Ru3Si in Fm-3m | DFT-r2SCAN (remark: doubtful) | volume 13.5 Å³ per atom
Cd3AuBa in I4mm | DFT (LDA) | volume 25.1 Å³ per atom
CoFeZrGe2 in I-4m2 | DFT-r2SCAN | volume 15.1 Å³ per atom
Bi2O3 in R3m | r²SCAN+rVV10 | volume 18.3 Å³ per atom [experimental value: Bi2O3 (P-421c): volume 16.91 Å³/atom (diffraction)]
CdErCsSe3 in Cmcm | r²SCAN+rVV10 | volume 30.6 Å³ per atom
ScCr5N6 in C2/m, at 4 GPa | DFT-r2SCAN | volume 9.4 Å³ per atom
CsNS2O4F2 in P2_1/c | DFT-r2SCAN | volume 17.6 Å³ per atom
V4TaS8 in C2/m | DFT-PBEsol (remark: doubtful: it relaxed to a cell whose proportions differ from the given one's by over 8%) | volume 16.1 Å³ per atom